First-principles data

- SrRh$_{4}$Sb$_{2}$ (strontium rhodium antimonide) [P4$_{2}$/mnm, No. 136]: r²SCAN energy above the convex hull 26 meV atom⁻¹, cohesive energy 4.64 eV atom⁻¹, DOS(E$_{F}$) 0.65 per eV per atom, bare Sommerfeld coefficient 10.71 mJ/(mol K²), volumetric mass density 9.29 g/cm^3, ΔE$_{f}$ with SOC -0.545 eV atom⁻¹
- RuCo$_{6}$ intermetallic [R-3, No. 148]: PBEsol+DMFT γ$_{el}$ 74.27 mJ/(mol K²)
- KSrMg4 [F-43m]: PET-OMAD-S (machine-learned potential) frequency of the lowest Γ-point optical mode (negative values denote imaginary frequencies) 115.1 1/cm, linear CTE α$_{avg}$ (300 K) 27.77 ×10⁻⁶ K⁻¹, Grüneisen coefficient at a temperature of 300 K 1.381, C$_{p}$ at 300 K 149.70 J/(mol K), entropy at 298.15 K 233.46 J/(mol K)
- ScRhInAl4 [P4/mmm]: r²SCAN energy above the convex hull 30 meV atom⁻¹, cohesive energy 4.38 eV atom⁻¹, DOS(E$_{F}$) 0.28 per eV per atom, bare Sommerfeld coefficient 4.69 mJ/(mol K²), volumetric mass density 4.95 g/cm^3
- amorphous Ge$_{21}$Sb$_{23}$Te$_{56}$: r2SCAN+rVV10 (remark: a learned potential made the glass) phonon contribution to the entropy at 300 K 5.85 k_B per atom, zero-point vibrational energy 18.3 meV atom⁻¹
- Cu$_{3}$S$_{2}$Se$_{2}$Ta [Cmm2, No. 35]: r²SCAN heat capacity C$_{v}$ at 50 K 60.8 J/(mol K), heat capacity C$_{v}$ at 100 K 121.6 J/(mol K), heat capacity C$_{v}$ at 200 K 170.4 J/(mol K), heat capacity C$_{v}$ at 298 K 184.8 J/(mol K), heat capacity C$_{v}$ at 600 K 196.0 J/(mol K), heat capacity C$_{v}$ at 1000 K 198.4 J/(mol K)
- BO$_{4}$V [P2/c, No. 13]: r2SCAN+U, harmonic r2SCAN+U vibrational entropy S$_{vib}$ at 298 K 86.4 J/(mol K), r2SCAN+U frequency of the lowest cell-doubling zone-boundary phonon (imaginary modes listed as negative) 53 1/cm, ω$_{upper}$/ω$_{lower}$ of the lowest-lying phonon gap (r2SCAN+U, 1 if none) 1.33, max. phonon frequency at q = 0 (r2SCAN+U, without NAC) 1121 1/cm, frequency of the most unstable phonon mode from r²SCAN+U (negative, or 0 if all modes are stable) 0 1/cm, softest zone-centre optic mode frequency (r²SCAN+U, negative when imaginary) 56 1/cm
- Co$_{4}$Zn intermetallic [I4/m, No. 87], (110) slab, 3.9 Å thick film: PBEsol+DMFT γ$_{el}$ 236.00 mJ/(mol K²)
- amorphous In49Ga19Sn18Zn14 oxide: r2SCAN+rVV10 (remark: a learned potential made the glass) phonon contribution to the entropy at 300 K 2.60 k_B per atom, zero-point vibrational energy 63.3 meV atom⁻¹
- Sr$_{2}$PtAg intermetallic [Amm2, No. 38]: r²SCAN energy above the convex hull 18 meV atom⁻¹, cohesive energy 3.64 eV atom⁻¹, DOS(E$_{F}$) 0.41 per eV per atom, bare Sommerfeld coefficient 3.88 mJ/(mol K²), volumetric mass density 6.96 g/cm^3, ΔE$_{f}$ with SOC -0.570 eV atom⁻¹
- Ta$_{3}$MoN$_{2}$ (tantalum molybdenum nitride) [P3m1, No. 156]: PBEsol+DMFT γ$_{el}$ 7.794 mJ/(mol K²)
- As$_{4}$Hf$_{2}$Ni$_{2}$Pd$_{2}$Ti [Pm, No. 6]: r²SCAN energy above the convex hull 13 meV atom⁻¹, cohesive energy 5.02 eV atom⁻¹, DOS(E$_{F}$) 0.09 per eV per atom, bare Sommerfeld coefficient 2.4 mJ/(mol K²), volumetric mass density 9.48 g/cm^3, ΔE$_{f}$ with SOC -0.796 eV atom⁻¹
- Ti$_{3}$Ag$_{4}$ intermetallic [I4/mmm, No. 139]: PBEsol+DMFT γ$_{el}$ 22.113 mJ/(mol K²)
- Ni$_{2}$PtGe (nickel platinum germanide) [I4/mcm, No. 140]: r²SCAN energy above the convex hull 9 meV atom⁻¹, cohesive energy 5.00 eV atom⁻¹, DOS(E$_{F}$) 0.36 per eV per atom, bare Sommerfeld coefficient 3.36 mJ/(mol K²), volumetric mass density 12.73 g/cm^3, ΔE$_{f}$ with SOC -0.272 eV atom⁻¹
- BaF$_{12}$Sb$_{2}$ [P-1, No. 2]: r2SCAN+rVV10 heat capacity C$_{v}$ at 50 K 80 J/(mol K), heat capacity C$_{v}$ at 100 K 164 J/(mol K), heat capacity C$_{v}$ at 200 K 258 J/(mol K), heat capacity C$_{v}$ at 298 K 304 J/(mol K), heat capacity C$_{v}$ at 600 K 352 J/(mol K), heat capacity C$_{v}$ at 1000 K 366 J/(mol K)
- ZrRuSi$_{2}$ (zirconium ruthenium silicide) [R-3m, No. 166]: PBEsol+DMFT γ$_{el}$ 3.924 mJ/(mol K²)
- Y$_{2}$ZnGa$_{3}$ intermetallic [P3m1, No. 156]: r²SCAN energy above the convex hull 35 meV atom⁻¹, cohesive energy 3.73 eV atom⁻¹, DOS(E$_{F}$) 0.47 per eV per atom, bare Sommerfeld coefficient 6.66 mJ/(mol K²), volumetric mass density 6.21 g/cm^3
- WC-type BRu: PBEsol+DMFT γ$_{el}$ 1.370 mJ/(mol K²)
- amorphous Y$_{0.7}$Al$_{0.11}$Zr$_{0.1}$Hf$_{0.09}$O$_{1.595}$: r2SCAN+rVV10 (remark: a learned potential made the glass) phonon contribution to the entropy at 300 K 2.45 k_B per atom, zero-point vibrational energy 63.8 meV atom⁻¹
- B$_{2}$CLuNi$_{2}$ [I4/mmm, No. 139]: r²SCAN energy above the convex hull 0.0 meV atom⁻¹, cohesive energy 6.16 eV atom⁻¹, DOS(E$_{F}$) 0.54 per eV per atom, bare Sommerfeld coefficient 7.68 mJ/(mol K²), volumetric mass density 8.67 g/cm^3 [experiment: Sommerfeld coefficient 20.58 mJ/(mol K²) (at low temperatures, by heat capacity in 9 T, on a polycrystal)]
- β-IrSn$_{4}$: r²SCAN energy above the convex hull 29 meV atom⁻¹, cohesive energy 4.18 eV atom⁻¹, DOS(E$_{F}$) 0.33 per eV per atom, bare Sommerfeld coefficient 3.90 mJ/(mol K²), volumetric mass density 9.55 g/cm^3, ΔE$_{f}$ with SOC -0.139 eV atom⁻¹ [experiment: Sommerfeld coefficient 5.5 mJ/(mol K²) (below 2.5 K, by specific heat, on a single crystal)]
- TiZn$_{2}$Si (titanium zinc silicide) [P4/mmm, No. 123]: r²SCAN energy above the convex hull 67 meV atom⁻¹, cohesive energy 3.40 eV atom⁻¹, DOS(E$_{F}$) 0.26 per eV per atom, bare Sommerfeld coefficient 2.44 mJ/(mol K²), volumetric mass density 6.12 g/cm^3
- HfFe3P2 [C2/m]: r²SCAN energy above the convex hull 37 meV atom⁻¹, cohesive energy 5.16 eV atom⁻¹, DOS(E$_{F}$) 0.37 per eV per atom, bare Sommerfeld coefficient 5.28 mJ/(mol K²), volumetric mass density 9.02 g/cm^3, ΔE$_{f}$ with SOC -0.635 eV atom⁻¹
- WC-type NV: r2SCAN with the coupling to phonons electronic heat capacity coefficient calculated with r2SCAN, after any correction for spin-orbit interaction 0.45 mJ/(mol K²) [experiment: NV (B1, Fm-3m): Sommerfeld coefficient 8.6 mJ/(mol K²) (low-temperature specific heat)]